At the HSE06 level, full-Heusler TiFe2Sn (remark: without LO-TO splitting) shows a highest-frequency Γ mode without LO–TO splitting of 294 cm⁻¹. At the r2SCAN+U level, gamma-Na2UF6 (remark: without LO-TO splitting) shows a highest-frequency Γ mode without LO–TO splitting of 498 cm⁻¹. According to r2SCAN, Zr2Ag (space group I4/mmm) (remark: without LO-TO splitting) has a highest-frequency Γ mode without LO–TO splitting of 204 cm⁻¹. According to r2SCAN, tetragonal ordered IrNiGe0.5Si0.5 (space group P4mm) (remark: without LO-TO splitting) has a highest-frequency Γ mode without LO–TO splitting of 437 cm⁻¹. According to r2SCAN, Na2S5 (space group Pnma) (remark: without LO-TO splitting) has a highest-frequency Γ mode without LO–TO splitting of 494 cm⁻¹. Measurements on it find a highest zone-centre phonon of 488 cm⁻¹ (powder, Raman). According to HSE06, M-YTaO4 (space group C2/c) (+3% uniaxial strain along [100]) (remark: without LO-TO splitting) has a highest-frequency Γ mode without LO–TO splitting of 821 cm⁻¹. As measured, unstrained YTaO4 (C2/c) has a highest zone-centre phonon of 825 cm⁻¹ (powder, Raman at room temperature). According to r2SCAN+rVV10, orthorhombic MgTe2F10 (space group Ibam) (remark: has imaginary modes; without LO-TO splitting) has a highest-frequency Γ mode without LO–TO splitting of 643 cm⁻¹. According to r2SCAN, CaCuTeO5 (space group C2/c) (remark: has imaginary modes; without LO-TO splitting) has a highest-frequency Γ mode without LO–TO splitting of 772 cm⁻¹.